DFT results

formula, symmetry, expt., theory, result
Hf2Pt3Cu, "P4mm, no. 99", -, DFT-r2SCAN, Hf 5d projected DOS at the Fermi level (states/eV per Hf atom) 0.37; Pt 5d projected DOS at the Fermi level (states/eV per Pt atom) 0.12; Cu 3d projected DOS at the Fermi level (states/eV per Cu atom) 0.022
kagome-staircase nickel orthovanadate, -, "ordered moment = 2.4 μB (single crystal, for Ni, 0.1 K, single-crystal neutron diffraction)", DFT-HSE06, magnitude of the largest Ni magnetic moment within atomic spheres 1.70 μB